Calculated properties

Task: estimate the DFT-r2SCAN result for YRu$_{2}$B$_{2}$ (space group Fddd, #70).
Answer: mean linear thermal expansion at 300 K in the full quasi-harmonic approximation by r2SCAN 5.4 10⁻⁶/K and share of the other modes' expansion at 300 K that stiffening modes cancel, by r2SCAN 1 %

Q: What does DFT-r2SCAN give for SrAg4Cd2 (space group I4/mmm)?
A: The mean linear thermal expansion at 300 K in the full quasi-harmonic approximation by r2SCAN is 27.9 10⁻⁶/K and the share of the other modes' expansion at 300 K that stiffening modes cancel, by r2SCAN is 0.0 %.

Task: estimate the DFT-r2SCAN result for LaTaO$_{4}$ (lanthanum tantalate) (space group C2/c, #15).
Answer: mean linear thermal expansion at 300 K in the full quasi-harmonic approximation by r2SCAN 10.5 10⁻⁶/K and share of the positive part of the expansion at 300 K that modes with a negative Grüneisen parameter cancel, by r2SCAN 0.0 %
Experiment gives LaTaO4 (layered perovskite) a linear thermal expansion coefficient of 5.33 10⁻⁶/K (dilatometry).

Q: What does r²SCAN+rVV10 give for BiB3O6 (space group C2)?
A: The mean linear thermal expansion at 300 K in the full quasi-harmonic approximation by r2SCAN is 13.7 10⁻⁶/K and the share of the positive part of the expansion at 300 K that modes with a negative Grüneisen parameter cancel, by r2SCAN is 4 %.
Measurements on it find a linear thermal expansion coefficient of 50.4 10⁻⁶/K (along b, 298.15 to 572.65 K, principal coefficient α2).